LaAuGe [P6$_3$mc], -1.5% biaxial strain in the (0001) plane
functional: r²SCAN
unit-cell edge length a: 4.423 angstrom
lattice constant c: 8.392 angstrom
ρ: 9.542 g/cm³
⟨d$_{NN}$⟩: 2.781 angstrom
d$_{min}$(Au–first shell): 2.564 angstrom
distance from Au to its farthest first-shell neighbor: 2.564 angstrom
measured: unstrained LaAuGe (P63mc): a = 4.462, c = 8.161 Å (diffraction)

rhombohedral BaTiO3 [R3m], -1.5% uniaxial strain along [0001]
functional: GGA-PBEsol
unit-cell edge length a: 5.647 angstrom
lattice constant c: 6.819 angstrom
ρ: 6.169 g/cm³
⟨d$_{NN}$⟩: 2.068 angstrom
d$_{min}$(Ba–first shell): 2.747 angstrom
distance from Ba to its farthest first-shell neighbor: 2.848 angstrom
measured: unstrained BaTiO3 (P4mm): density = 6.1 g/cm³; unstrained BaTiO3 (R3m): a = 5.654, c = 6.954 Å (diffraction)

FeCo, (110) thin film, about 10 Å thick
functional: GGA-PBEsol
unit-cell edge length a: 2.811 angstrom
cell length b: 3.975 angstrom
⟨d$_{NN}$⟩: 2.388 angstrom
thickness between the outermost atoms: 7.933 angstrom

CuAl$_3$ [R$\bar{3}$m]
functional: GGA-PBE
unit-cell edge length a: 2.832 angstrom
lattice constant c: 26.16 angstrom
ρ: 3.961 g/cm³
⟨d$_{NN}$⟩: 2.664 angstrom
shortest interatomic distance: 2.608 angstrom

Nb$_2$Mo$_3$ [R$\bar{3}$m]
functional: GGA-PBEsol
unit-cell edge length a: 4.496 angstrom
lattice constant c: 13.81 angstrom
ρ: 9.758 g/cm³
⟨d$_{NN}$⟩: 2.728 angstrom

Zn4SnSiO8 [F-43m], P substituting for O (1-fold site), 1 in 32
functional: r²SCAN
unit-cell edge length a: 8.484 angstrom
average distance from the dopant site to its nearest neighbor: 2.186 angstrom
relative change in volume per atom: 2.627 %

Mn [Fmmm]
functional: GGA-PBE
unit-cell edge length a: 2.764 angstrom
cell length b: 3.996 angstrom
lattice constant c: 4.071 angstrom
ρ: 8.116 g/cm³
⟨d$_{NN}$⟩: 2.429 angstrom
d$_{min}$(Mn–first shell): 2.429 angstrom
measured: Mn (alpha, I-43m): density = 7.44 g/cm³ (293 K)

tetragonal BiOI [P4/nmm], Sn substituting for Bi, 1 in 8
functional: rev-vdW-DF2
unit-cell edge length a: 3.999 angstrom
lattice constant c: 9.207 angstrom
average distance from the impurity site to the 4 nearest atoms: 2.258 angstrom
relative change in volume per atom: -0.725 %

InAlN$_2$ [R3m], +1% biaxial strain in the (0001) plane
functional: GGA-PBEsol
unit-cell edge length a: 3.331 angstrom
lattice constant c: 16.29 angstrom
ρ: 5.404 g/cm³
⟨d$_{NN}$⟩: 1.957 angstrom
d$_{min}$(Al–first shell): 1.865 angstrom
distance from Al to its farthest first-shell neighbor: 1.998 angstrom

GaAlS$_3$ [C2/m]
functional: GGA-PBE
unit-cell edge length a: 15.53 angstrom
cell length b: 3.657 angstrom
lattice constant c: 7.059 angstrom

MgHgS2 [P-4m2]
functional: GGA-PBEsol
unit-cell edge length a: 4.113 angstrom
lattice constant c: 5.653 angstrom
ρ: 5.018 g/cm³
⟨d$_{NN}$⟩: 2.472 angstrom
d$_{min}$(Hg–first shell): 2.545 angstrom
distance from Hg to its farthest first-shell neighbor: 2.545 angstrom

AlN, at 5 GPa
functional: GGA-PBEsol
unit-cell edge length a: 3.091 angstrom
lattice constant c: 4.939 angstrom
ρ: 3.331 g/cm³
⟨d$_{NN}$⟩: 1.877 angstrom
d$_{min}$(N–first shell): 1.877 angstrom
distance from N to its farthest first-shell neighbor: 1.889 angstrom
measured: AlN (2H, P63mc) at ambient pressure: density = 3.26 g/cm³; AlN (wurtzite, P63mc) at ambient pressure: a = 3.111, c = 4.979 Å